We ran r2SCAN+rVV10 on Rb2AuInI6 (C2/m, No. 12) and found that its ΔE_f is -0.91 eV/atom.

We ran r2SCAN on Ba3Ga2Al2O9 (C2) and found that its ΔE_f is -2.85 eV/atom.

We ran PBEsol on 1T-PdTe2 and found that its lowest ω_opt(Γ) (< 0 if imaginary) is 76.13 cm^-1, its phonon-limited in-plane resistivity ρ_ab at 300 K is 16.68 uOhm cm, its e-ph resistivity at 300 K (I ∥ c) is 20.40 uOhm cm, its electron-phonon coupling strength λ is 0.534 and its mean free path of electrons at 300 K is 8.141 nm. Experiment gives it a resistivity of 36.8 μΩ cm (CdI2-type trigonal, single crystal, in the basal plane, 300 K, four-probe resistivity), a resistivity of 23 μΩ cm (single crystal, 295 K, electrical transport) and an electron–phonon coupling constant of 0.59 (polycrystal, by McMillan's formula, McMillan formula with mu* = 0.13).

We ran r2SCAN on Sr3YCo2O8 (Amm2, No. 38) and found that its total magnetic moment per atom is 0.35 μ_B/atom.

We ran PBE on a Ga3PAs2(010) slab (Imm2, No. 44) (12.0 Å thick) and found that its mean nearest-neighbor separation is 2.412 Å, its slab thickness d between the centres of the outermost atoms is 10.49 Å and its shortest interatomic distance d_min is 2.358 Å.

When Li2O (Fm-3m, No. 225) (-1% (001) biaxial strain) is calculated with PBE, the volume is 8.4 Å^3/atom. As measured, unstrained Li2O (Fm-3m) has a volume of 8.22 Å³/atom (diffraction).

We ran r2SCAN+rVV10 on Cd4GeSe6 (Cc) and found that its ΔE_f is -0.61 eV/atom.

When Ni4AlAs3 (P-6m2, No. 187) is calculated with r2SCAN, the DOS within ~0.4 eV of E_F is 0.491 states/eV per atom.